Computed values

r²SCAN gives monoclinic Hf2Sn (0 1 0) (#12) a WF of 4.44 eV.

a hybrid's calculation of manganese's light (HSE06 ΔSCF on r²SCAN+U's structure, scaled to measurement) predicts that monoclinic MgBe2F6 (#15) has an E_em(Mn²⁺) of 2.49 eV.

r²SCAN+rVV10 predicts that Al2SnTe (I-42d) has a root-mean-square displacement of Al along one axis at 0 K of 0.057 Å, a root-mean-square displacement of Sn along one axis at 0 K of 0.042 Å and a root-mean-square displacement of Te along one axis at 0 K of 0.040 Å.

r²SCAN gives tetragonal YTiP (#129) a J_s of 0.11 T and a spin polarization of the density of states at the Fermi level of -4 %.

r²SCAN gives monoclinic SrAl4O7 (3 1 -1) (#15) a specific surface energy of 1.34 J/m^2.

r²SCAN predicts that tetragonal MnIr8 (#139) has a mass density of 20.87 g/cc, a decomposition energy ΔE_d (compound minus competing phases) of 26 meV/atom, a cohesion energy of 6.79 eV/atom and a D(E_F) of 0.71 per eV per atom.

r²SCAN gives trigonal BaFeCd2H8 (#164) an energy above hull (E_hull) of 38 meV/atom, a cohesion energy of 2.46 eV/atom and a mass density of 5.37 g/cc.

MACE-MPA-0 (machine-learned potential) gives trigonal NaCaLaBr6 (#143) a heat of formation of -2.05 eV/atom.

r²SCAN+rVV10 gives tetragonal RhCu5 (#123) a volume per atom of 11.8 Å^3/atom.

HSE gives monoclinic Ca6Se3O2 (#12) (biaxial ε_∥ = +0.5%, (001) plane) a calculated minimum direct band gap of 1.090 eV.

HSE gives monoclinic Mn2Ge3O8 (#12) a calculated E_g^dir of 3.32 eV.

r²SCAN+rVV10 predicts that monoclinic Sb5Se5S2 (#12) has a ρλ product along the least favorable axis of 913 ×10⁻¹⁶ Ω m².

r²SCAN+rVV10 predicts that trigonal Ca3Cu2Sn2P4 (#164) has a reflectance (λ = 450 nm) of 48 %, a reflectance (λ = 550 nm) of 44 %, a reflectance (λ = 633 nm) of 41 % and a reflectance (λ = 650 nm) of 40 %.

r²SCAN predicts that orthorhombic NbW4Mo3 (#47) has a volume per atom of 16.0 Å^3/atom.

r²SCAN+SOC predicts that orthorhombic MgVO3 (#63) (uniaxial strain ∥ [001]: -3%) has a maximum local spin moment of 1.012 Bohr magnetons and a maximum magnitude of the site-projected orbital moment of 0.010 Bohr magnetons.

HSE predicts that an oxygen self-interstitial in trigonal Ba5Pt2O9 (#150) (remark: further charges may be stable) has a transition level ε(-2/0) measured from the VBM of 1.56 eV and a transition level ε(-2/0) measured down from the CBM of 2.12 eV.

r²SCAN+U+rVV10 gives orthorhombic Ti2IBr2Cl (#31) a heat of formation of -1.44 eV/atom.

MN15 gives SrAl2Te4 (P4/nbm) a calculated band gap of 3.54 eV.

HSE predicts that monoclinic K2Cu2TeO6 (#12) has a calculated band gap of 3.87 eV.

r²SCAN gives trigonal Mg2PbF6 (#162) a bulk elastic modulus of 77 GPa.

r²SCAN with HSE06 band edges predicts that the interface between gold and cadmium telluride (110) (remark: this method failed a lab check: a barrier's change between two contacts on one III–V crystal; this method failed a lab check: a barrier's change between two nitrides or other such compounds on Si or Ge) has an electron barrier height of 0.31 eV and a hole barrier height of 0.93 eV. As measured, Au on CdTe has a Schottky barrier for electrons of 0.71 eV (300 K) and a Schottky barrier for holes of 0.73 eV (interface Fermi level relative to valence-band maximum).

r²SCAN gives the 119Sn Mössbauer spectrum of hexagonal Mg2Zn3Sn (#194) a Sn Mössbauer shift δ (w.r.t. CaSnO3 or SnO2) of 2.13 mm/s, a quadrupole splitting ΔE_Q of Sn of -1.52 mm/s, a V_zz(Sn) of 18.3 ×10²¹ V/m² and a Sn quadrupolar asymmetry parameter η_Q of 0.00.

BEEF-vdW predicts that triclinic Nb12Al13Co (#1) (pair in the middle configuration) has a DOS within ~0.4 eV of E_F of 0.585 states/eV per atom.

LDA predicts that tetragonal ZnAg5 (#123) has a bulk elastic modulus of 136 GPa.

r²SCAN gives trigonal Na4Mg(SCN)6 (#163) an energy above hull (E_hull) of 93 meV/atom, a cohesion energy of 4.68 eV/atom and a mass density of 1.74 g/cc.

r²SCAN+rVV10 predicts that monoclinic Ba2YS3 (#12) has a root-mean-square displacement of Ba along one axis at 298 K of 0.094 Å, a root-mean-square displacement of Y along one axis at 298 K of 0.090 Å and a root-mean-square displacement of S along one axis at 298 K of 0.093 Å.

r²SCAN predicts that MnCu3Au12 (P4/mmm) has a n(Mn 3d) per atom summed over filled states of 5.4, an occupied Mn 3d band center relative to the Fermi level of -3.77 eV, a n(Cu 3d) per atom summed over filled states of 9.8, an occupied Cu 3d band center relative to the Fermi level of -2.29 eV, a n(Au 5d) per atom summed over filled states of 9.7 and an occupied Au 5d band center relative to the Fermi level of -4.70 eV.

r²SCAN gives SrCa3Ir (C2/m) an energy width ΔE of the hyperbolic window of 0.00 eV and a mean imaginary part of the interband dielectric function from 800 to 2500 nm of 31.

HSE predicts that monoclinic SrSnIr2O6 (#12) (temperature: 300) has a c-axis lattice thermal conductivity at 300 K from the Boltzmann transport equation with HSE06 of 3.92 W m⁻¹ K⁻¹.

r²SCAN predicts that phenakite-type Li2SeO4 has a root-mean-square displacement of Li along one axis at 0 K of 0.083 Å, a root-mean-square displacement of Se along one axis at 0 K of 0.039 Å and a root-mean-square displacement of O along one axis at 0 K of 0.065 Å.

r²SCAN predicts that rhombohedral CaPd6Ga12 (#166) has a V_zz(Ca) of -2.29 ×10²¹ V/m², a Ca quadrupolar asymmetry parameter η_Q of 0.00, a modulus of the calcium nuclear quadrupole coupling e²Qq/h of 2.26 MHz, a highest pure quadrupole resonance frequency of calcium of 0.485 MHz, a V_zz(Pd) of 1.05 ×10²¹ V/m² and a Pd quadrupolar asymmetry parameter η_Q of 0.99.

r²SCAN predicts that CuAs2O4 (P42/mbc) (at 300 K) has a phononic part of the thermal conductivity of 2.1 W m⁻¹ K⁻¹, a lattice thermal conductivity κ_pure of isotopically pure material of 2.2 W m⁻¹ K⁻¹, a lattice thermal conductivity κ_L for 100 nm grains of 2.0 W m⁻¹ K⁻¹, a phonon thermal diffusivity of 0.99 mm²/s, a C_V of 2.15 MJ/(m³ K) and an anharmonic linewidth/frequency (heat-capacity-weighted, %) of 5.2.